Q: What does r2SCAN + spin-orbit coupling give for electrons as charge carriers in orthorhombic SrLu₂O₄ (strontium lutetium oxide) (space group Cmcm)?
A: The 300 K Seebeck coefficient when doped to 1e+18 carriers per cubic centimeter is -448 uV/K, the 300 K Seebeck coefficient when doped to 1e+19 carriers per cubic centimeter is -254 uV/K, the 300 K Seebeck coefficient when doped to 1e+20 carriers per cubic centimeter is -93 uV/K and the 300 K Seebeck coefficient when doped to 1e+21 carriers per cubic centimeter is -22 uV/K.

Task: estimate the r²SCAN result for triclinic Ba₈Au₂Zn (space group P1).
Answer: DOS at EF with SOC 0.92 per eV per atom

Q: What does BEEF-vdW give for cubic strontium ferrate(IV) (space group Pm3̄m)?
A: The magnetic moment is 0.71 μ_B/atom.
In the lab, SrFeO3 (Pm-3m) shows a saturation moment per atom of 0.7 μB (in a saturating field, 4 K, pulsed-field magnetization along [111]).

Q: What does r²SCAN give for trigonal CaCo₂ZnGe₂ (space group P3̄m1)?
A: The ε2^inter(3 eV) is 7.5 and the ε2^inter(5 eV) is 7.9.

Task: estimate the r2SCAN + spin-orbit coupling result for hexagonal YbCdGe (space group P6̄2m) (remark: The undoped crystal's own electrons and holes change the coefficient by 10 μV/K or more up to 10²¹ per cm³ at 300 K, up to 10²¹ at 600 K and up to 10²¹ at 900 K, and the second set's often at heavier doping and lower temperature too. Those values, of which some even have their sign reversed, hang on the overlap, and on giving electrons and holes the same relaxation time. r2SCAN can close a real gap).
Answer: intrinsic Seebeck coefficient at 300 K -109 uV/K, intrinsic Seebeck coefficient at 600 K -128 uV/K and intrinsic Seebeck coefficient at 900 K -101 uV/K

Task: estimate the GGA-PBEsol result for orthorhombic BaCaIrAgN (space group Imma) (under biaxial strain of +0.5% in the (001) plane).
Answer: volume 21.7 A^3/atom

Task: estimate the r2SCAN+rVV10, with faces that a learned potential relaxed and DFT didn't result for CuGa3As2Te2 (space group P-4m2).
Answer: formation energy of a 5 nm nanoparticle from MLIP-relaxed slabs (no DFT relaxation) -0.235 eV atom⁻¹

Task: estimate the r²SCAN result for InAl3PSb3 (space group R3m) (remark: without LO-TO splitting).
Answer: highest optical phonon frequency at Γ 422 cm⁻¹

Task: estimate the r2SCAN+rVV10 with HSE06 band edges result for a tetragonal AgInS₂(103)/monoclinic ScAl₃N₄(010) [wurtzite (11-20)] heterostructure.
Answer: valence band lineup (AgInS₂ measured from ScAl₃N₄) 1.31 eV and conduction band lineup (AgInS₂ measured from ScAl₃N₄) -2.28 eV

Q: What does r2SCAN+U give for tetragonal BiCoIrO₆ (space group P4₂nm)?
A: The average on-site force constant of Bi is 322 N/m, the average on-site force constant of Co is 183 N/m, the average on-site force constant of Ir is 660 N/m and the average on-site force constant of O is 203 N/m.

Q: What does r²SCAN give for BaAuZn2Al (space group I4mm)?
A: The theoretical energy gap is 0.00 eV.

Task: estimate the r²SCAN result for cubic Fe₃PdN (space group Pm3̄m).
Answer: volume 11.4 A^3/atom

Q: What does HSE06 give for B2 barium selenide?
A: The theoretical energy gap is 2.05 eV.
Experiment gives BaSe (Fm-3m) a band gap of 3.58 eV.

Q: What does BLYP give for the (100) surface plane of monoclinic Hf₂RuAu₆ (space group C2/m) (12.0 Å thick)?
A: The average DOS within approximately ±0.2 eV of the Fermi level is 0.465 states/eV per atom.

Q: What does r²SCAN give for tetragonal CdBeSe₂ (space group I4̄2d)?
A: The elastic constant C13 is 51.28 GPa, the elastic constant C33 is 79.48 GPa, the elastic constant C44 is 39.25 GPa, the ν_VRH is 0.301, the longitudinal sound velocity vl (polycrystalline) is 4.464 km/s and the polycrystalline shear wave velocity is 2.383 km/s.

Task: estimate the r²SCAN result for LaScHfO5 (space group I4/mmm).
Answer: formation energy per atom -3.71 eV atom⁻¹

Task: estimate the r2SCAN + spin-orbit coupling result for Cs2NaAlSb2 (space group Ibam).
Answer: SOC-induced valence-band spin splitting 0.00 meV, VB spin-splitting coefficient α 0.00 eV Å, conduction-band spin splitting Δc 0.00 meV and coefficient α of the linear-in-k spin splitting in the conduction band 0.00 eV Å

Task: estimate the r2SCAN+rVV10 result for rhombohedral CaPb₃Br₈ (space group R3̄m).
Answer: ΔE_hull 34 meV/atom, crystal binding energy relative to isolated atoms 3.28 eV atom⁻¹, volumetric mass density 5.24 g cm⁻³ and formation energy with SOC -1.261 eV atom⁻¹

Task: estimate the HSE06 result for Zn on Si's site in amorphous SiO2 (remark: this method missed its lab check; a learned potential made the glass; HSE06 spreads holes too much in silica).
Answer: std. dev. over sites, vertical level vs. VBM, -1 → 0 0.14 eV, std. dev. over sites, vertical level vs. VBM, -1 → -2 0.31 eV and std. dev. over sites, vertical level vs. VBM, -2 → -1 0.38 eV

Task: estimate the r²SCAN result for monoclinic TaO₂ (tantalum dioxide) (space group P2₁/c).
Answer: formation energy per atom -2.85 eV atom⁻¹

Task: estimate the HSE06 result for monoclinic RbUO₂(AsO₄) (space group C2/c).
Answer: theoretical energy gap 4.49 eV

Q: What does r2SCAN+rVV10 give for orthorhombic K₂AgSb (space group Cmcm)?
A: The VB1–VB2 splitting is 0.29 eV.

Task: estimate the HSE06 result for C7H12N2O3 (space group P-1).
Answer: theoretical energy gap 5.66 eV

Task: estimate the r2SCAN+rVV10 result for monoclinic Tl₃Pb₂NbS₆ (space group C2/m).
Answer: ΔE_hull 6 meV/atom, crystal binding energy relative to isolated atoms 3.94 eV atom⁻¹, volumetric mass density 7.18 g cm⁻³ and formation energy with SOC -0.656 eV atom⁻¹

Q: What does r²SCAN give for monoclinic Sc₂Ti₃TaN₆ (space group C2/m)?
A: The plasma frequency is 5.23 eV, the rms Fermi velocity ⟨v_F²⟩^(1/2) is 5.87 ×10⁵ m/s, the ρ0 × λ is 11.1 ×10⁻¹⁶ Ω m², the min. plasma freq. is 4.40 eV, the ωp,max is 5.97 eV and the ρ0λ along the best axis is 8.63 ×10⁻¹⁶ Ω m².

Q: What does r²SCAN give for Ti2CoRh (space group P4/mmm)?
A: The ε2^inter(3 eV) is 22 and the ε2^inter(5 eV) is 12.

Task: estimate the r²SCAN result for monoclinic Cu₄MnSi₂S₇ (space group C2) (calculated at 600 K).
Answer: lattice thermal conductivity along the a axis 2.2 W/m-K, phonon thermal conductivity along b 2.0 W/m-K and κph ∥ c 2.1 W/m-K

Q: What does GGA-PBEsol give for tetragonal Rh₂CoAl₃ (space group P4/mmm)?
A: The frequency of the lowest Γ-point optical mode (negative values denote imaginary frequencies) is 125.7 cm⁻¹.

Task: estimate the r2SCAN with HSE06 band edges result for V_Se in orthorhombic Mg₃SeS₂ (space group Immm) (remark: further charges may be stable).
Answer: PL FWHM (300 K, hole capture, initial charge +1) 0.51 eV

Q: What does r²SCAN give for B5P2As2Sb (space group R3m)?
A: The frequency of the lowest Γ-point optical mode (negative values denote imaginary frequencies) is 90.38 cm⁻¹, the average lattice thermal conductivity at 300 K is 191.6 W/m-K, the phonon thermal conductivity perpendicular to the c-axis at 300 K is 249.8 W/m-K and the isotopically pure lattice thermal conductivity κ_pure at 300 K, averaged over x, y and z is 218.7 W/m-K.

Task: estimate the r²SCAN result for orthorhombic ZrSn₂O₆ (space group Pca2₁).
Answer: volumetric mass density 6.49 g cm⁻³, energy relative to competing phases 27 meV/atom and crystal binding energy relative to isolated atoms 5.72 eV atom⁻¹

Task: estimate the GGA-PBEsol result for tetragonal ZrNiAuSi₂ (space group I4̄m2).
Answer: theoretical energy gap 0.00 eV